Crystal; Space group; System; experimental value; Method; Result
barium titanium selenide BaTiSe3; P3m1, No. 156; -; BaTiSe3 (P31c): band gap = 0.2 eV (lowest absorption edge in polarised infrared transmission); GW (G0W0 from PBE); calculated lowest direct band-gap energy E_dir 1.409 eV
Cs2BaTe2; Ibam; -; -; N12-SX; calculated lowest direct band-gap energy E_dir 2.799 eV
GaAl3P2As2; Pmm2; at 3 GPa; -; r2SCAN50; calculated lowest direct band-gap energy E_dir 4.127 eV
sodium gold gallium fluoride Na2AuGaF6; C2/m, No. 12; -; -; M05-2X; calculated lowest direct band-gap energy E_dir 8.383 eV
SP2O6F2; P-3, No. 147; -; -; PBEsol+D3(BJ); calculated lowest direct band-gap energy E_dir 3.613 eV
SiO2; P1, No. 1; -; SiO2 (P42/mnm): optical gap = 8.75 eV (single crystal, 290 K, optical absorption threshold); DSH; calculated lowest direct band-gap energy E_dir 11.09 eV
Ba2LaNbO6; C2/m; +1% uniaxial strain along [100]; -; DFT (PBEsol); calculated lowest direct band-gap energy E_dir 3.258 eV
cesium thallium fluoride CsTlF2; C2/m, No. 12; (010) facet, 8.3 Å thick; -; HSE12s; calculated lowest direct band-gap energy E_dir 4.950 eV
ordered Ba0.5Ca0.5S (11-20); P63/mmc, No. 194; 8.3 Å thick; -; DFT (PBEsol); calculated lowest direct band-gap energy E_dir 2.267 eV
Ag2AsOF5; Imm2; +2% biaxial strain in the (001) plane; -; DD-RSH-CAM; "calculated lowest direct band-gap energy E_dir 6.528 eV; median optical transition energy E_med 16.36 eV"
C5H7N3O3; P21/c, No. 14; -; -; DD-RSH-CAM; calculated lowest direct band-gap energy E_dir 5.232 eV
sodium aluminum selenide NaAlSe2; P-3m1, No. 164; -; -; mTASK; calculated lowest direct band-gap energy E_dir 4.282 eV